We ran r2SCAN+rVV10 on the bismuth indium selenide Bi2InSe4 (R-3m) and found that its Bi 6s PDOS at E_F (states/eV/Bi atom) is 0.060, its Bi 6p PDOS at E_F (states/eV/Bi atom) is 0.54, its In 5s PDOS at E_F (states/eV/In atom) is 1.75, its In 5p PDOS at E_F (states/eV/In atom) is 0.020 and its Se 4p PDOS at E_F (states/eV/Se atom) is 0.65.
We ran r²SCAN on Y3Ni2Rh7 intermetallic (R-3m) and found that its G is 64.1 GPa, its Young's modulus of elasticity is 171 GPa, its Poisson's ratio (μ) is 0.34, its D_calc is 9.28 g/cm³, its inverse volume compressibility is 176 GPa and its universal anisotropy factor A_U is 0.55.
We ran r2SCAN+D3(BJ) on Lu2HfZrN2O4 (C2) (remark: without LO-TO splitting) and found that its highest optical phonon frequency at Γ is 853 cm-1.
We ran r2SCAN+rVV10 on GaGeTe (R-3m) and found that its absolute value of eQV_zz/h at the germanium nucleus is 12.8 MHz, its highest pure quadrupole resonance frequency of germanium is 2.14 MHz, its electric field gradient V_zz at Te is -17.2 ×10²¹ V/m² and its Te quadrupolar asymmetry parameter η_Q is 0.00.
We ran r2SCAN+U on a neutral O vacancy (V_O) in magnesium nickel oxide MgNi4O8 (R-3m) (site 6c at 0 0 0.23, O-rich) and found that its formation energy is 1.35 eV.
When Sc4AgZn2Al (C2) is calculated with PET-MAD-S 1.6 (machine-learned potential), the Hill shear modulus is 42.84 GPa, the aggregate Young's modulus Y (VRH) is 107.7 GPa, the max. Γ phonon freq. (computed cell) is 293.9 cm-1, the energy relative to the R-3m ordering is -0.026 meV per atom, the Poisson's ratio (Voigt–Reuss–Hill average) is 0.257 and the longitudinal wave velocity of the polycrystalline aggregate is 5.211 km/s.
We ran r²SCAN on the strontium calcium sulfide SrCa2S3 (Immm) (at 600 K) and found that its wavenumber below which vibrational modes carry 50% of the heat current is 71 cm-1 and its wavenumber below which vibrational modes carry 90% of the heat current is 164 cm-1.
When LuI3O9 (P21/c) is calculated with PBEsol, the B_0 is 33 GPa.
We ran r²SCAN on the strontium copper gallium fluoride SrCuGaF6 (C2) and found that its electron effective mass for density of states calculations is 0.64 m0, its N_c at 300 K is 1.3e+19 cm^-3, its energy separation between the two lowest conduction bands is 3.59 eV, its effective mass of holes is 25 m0, its hole density-of-states effective mass is 22 m0 and its VB effective density of states at 300 K is 2.6e+21 cm^-3.
When Al6W5Ru intermetallic (Immm) is calculated with PBEsol+DMFT, the largest paramagnetic-state d-shell local moment at long times is 0.086 Bohr magnetons, the maximum instantaneous local moment of a d shell is 1.398 Bohr magnetons and the mass enhancement m*/m is 1.028.
When CaSnO3 (R-3) is calculated with HISS, the theoretical widest band gap in the vicinity of the Fermi level is 5.997 eV and the theoretical HOMO-LUMO energy gap ΔE_HL is 5.997 eV. In experiments on it, the band gap is 4.4 eV (powder, optical absorption).
When the (001) surface of BaMg2Sn2 (P4/nmm) (ending in Mg over 2 Sn) is calculated with r²SCAN, the electron work function is 2.71 eV.
We ran r2SCAN+U on the barium lanthanum manganese fluoride BaLaMnF7 (P-1) (remark: the magnetic order is undecided) and found that its maximum local moment m_max is 4.24 Bohr magnetons, its μ_0M_s is 0.00 T and its E(lowest non-FM order) − E(FM) is 0.0 meV per magnetic atom.
We ran r2SCAN with HSE06 band edges on a vanadium vacancy (Vac_V) in palmierite-type Ba3V2O8 (in the growth that favours it most) and found that its ΔE_f(q = -3) with the Fermi energy at the VBM is 13.98 eV, its ΔE_f(q = -4) with the Fermi energy at the VBM is 18.43 eV and its ΔE_f(q = -5) with the Fermi energy at the VBM is 22.32 eV.
We ran r2SCAN with HSE06 band edges on an I antisite on the O site (I_O) in NdBi2O4I (P4/mmm) (in the growth that favours it most) and found that its ΔE_f(q = +1) with the Fermi energy at the VBM is 2.93 eV and its ΔE_f(q = 0) with the Fermi energy at the VBM is 4.97 eV.
We ran r²SCAN on Rb2Al2Si3O10 (Fdd2) (at 300 K) and found that its third-order force as a percentage of the second-order force for classical thermal displacements is 14, its percent of heat-carrying phonon scattering due to four-phonon processes is 20 and its coherence contribution to lattice thermal conductivity in percent is 44.
We ran r²SCAN on Ca3AsCl3 (Pm-3m) and found that its D_calc is 2.64 g/cm³, its decomposition energy (negative if stable) is -24 meV per atom and its cohesive energy of the solid is 4.17 eV/atom.
When Co7Pt intermetallic (Fm-3m) is calculated with r²SCAN, the total magnetic moment per atom is 1.71 μB per atom.
When Ge5Te4S (Imm2) is calculated with r2SCAN with spin–orbit coupling (remark: The undoped crystal's own electrons and holes change the coefficient by 10 μV/K or more up to 10¹⁹ per cm³ at 600 K and up to 10¹⁹ at 900 K, and the second set's often at heavier doping and lower temperature too. Those values hang on the gap, and on giving electrons and holes the same relaxation time. r2SCAN usually makes a gap too narrow. HSE06 gives these bands a gap of 0.47 eV), the intrinsic carrier concentration n_i at T = 300 K is 4.1e+16 cm^-3, the intrinsic carrier concentration n_i at T = 600 K is 2.2e+18 cm^-3 and the intrinsic carrier concentration n_i at T = 900 K is 1.3e+19 cm^-3.
When Y4SiGe3O14 (Pm) is calculated with SOGGA11 (remark: doubtful), the hole effective mass m_h* harmonically averaged over directions is 4.591 m0.
We ran r²SCAN on the strontium indium fluoride SrInF5 (C2/c) and found that its RMS atomic displacement (Sr, a axis, 298 K) is 0.095 Å, its √⟨u_b²⟩ of Sr at 298 K is 0.098 Å, its 298 K rms displacement ⟨u_c²⟩^(1/2) of strontium atoms is 0.100 Å, its RMS atomic displacement (In, a axis, 298 K) is 0.091 Å, its √⟨u_b²⟩ of In at 298 K is 0.091 Å and its 298 K rms displacement ⟨u_c²⟩^(1/2) of indium atoms is 0.087 Å.
When the barium bismuth manganese oxide Ba3Bi2MnO9 (P-3m1) is calculated with r2SCAN+U, the free-carrier plasma frequency is 1.59 eV, the root-mean-square Fermi velocity is 4.33 ×10⁵ m/s, the resistivity–mean free path product (ρλ) is 94.0 ×10⁻¹⁶ Ω m², the lowest Drude plasma frequency is 1.56 eV, the largest principal value of ω_p is 1.60 eV and the ρ_0λ along the best axis is 87.9 ×10⁻¹⁶ Ω m².
We ran PBEsol on MnPtAg (I4mm) and found that its V/N is 15.2 A^3/atom.
We ran r2SCAN+rVV10 on cubic PbTe(110)/cubic MgAl2O4(110) and found that its work of separation per unit area is 0.63 J/m^2, its minimum atom–atom distance between film and substrate is 2.30 Å and its interface dipole (ID) is 0.08 eV.